First-principles data

Within PBEsol, NaIn₂I₃ (space group Immm, no. 71) is found to have a polycrystalline shear wave velocity of 1.168 km/s and a Θ_D (elastic) of 116.6 K.

Within r2SCAN, CaPtAl (space group Pnma) is found to have a volume per atom of 19.9 Å³/atom. Measurements on it find a volume of 19.82 Å³/atom (293 K, diffraction).

NpSn₂S₄ (space group Cmmm, no. 65) was studied in r2SCAN+rVV10, where its Np 6d PDOS per atom integrated over occupied states equals 2.3, its Np 5f PDOS per atom integrated over occupied states equals 3.9, its occupied Np 5f band center relative to the Fermi level equals -1.69 eV, its Sn 5s PDOS per atom integrated over occupied states equals 1.9, its occupied Sn 5s band center relative to the Fermi level equals -5.74 eV and its Sn 5p PDOS per atom integrated over occupied states equals 1.6.

Within r2SCAN, Ba₂Pt₆AlSi (space group R-3m, no. 166) is found to have an E_form of -0.90 eV/atom.

Electron carriers in Ag₂MgTiSe₄ (space group I-4, no. 82) was studied in HSE06 + spin-orbit coupling, where its Seebeck coefficient S at T = 300 K and doping concentration 1e+18 cm⁻³ equals -616 μV K⁻¹, its Seebeck coefficient S at T = 300 K and doping concentration 1e+19 cm⁻³ equals -419 μV K⁻¹, its Seebeck coefficient S at T = 300 K and doping concentration 1e+20 cm⁻³ equals -228 μV K⁻¹ and its Seebeck coefficient S at T = 300 K and doping concentration 1e+21 cm⁻³ equals -68 μV K⁻¹.

YAu₂Zn₄ (space group Cmmm, no. 65) was studied in r2SCAN, where its intensity reflection coefficient at 450 nm equals 61 %, its intensity reflection coefficient at 550 nm equals 65 %, its intensity reflection coefficient at 633 nm equals 60 % and its intensity reflection coefficient at 650 nm equals 62 %.

Within r2SCAN, GeO₂ (space group Pna2₁, no. 33) (remark: signs depend on the cell's orientation) is found to have a piezoelectric stress coefficient e15 of -0.12 C/m2, a piezoelectric stress coefficient e24 of -0.20 C/m2, a piezoelectric stress coefficient e31 of 0.18 C/m2, a piezoelectric stress coefficient e32 of -0.18 C/m2 and a piezoelectric stress coefficient e33 of 0.41 C/m2.

Within r2SCAN with HSE06 band edges, interstitial H in SrMgB2O5 (space group P21/c) is found to have a charge-state transition level (+1/-1) referenced to the VBM of 3.72 eV and a charge-state transition level (+1/-1) under the CBM of 2.90 eV.